Compound  Space group  experiment  Theory  Bulk modulus [GPa]
carbon dioxide (CO₂)  P4₂/mnm, tetragonal  CO2 (Pa-3): bulk modulus = 8 GPa (from measured speeds of sound)  r2SCAN meta-GGA  7
Cu2ZnSiSe3S  Cm  -  r2SCAN meta-GGA  76
NaSnTe₃Y  Imm2, orthorhombic  -  r²SCAN+rVV10  38
Li2(BF4)F  I41/amd  -  r2SCAN meta-GGA  53
strontium selenate (SrSeO₄)  I4₁/amd, tetragonal  -  r2SCAN meta-GGA  66
RbAgHfTe3  P21/m  -  r²SCAN+rVV10  28
Hf₂OZr₂  P4/mmm, tetragonal  -  r2SCAN meta-GGA  138
Ca₄Cl₂Se₃  C2/m, monoclinic  -  r²SCAN+rVV10  39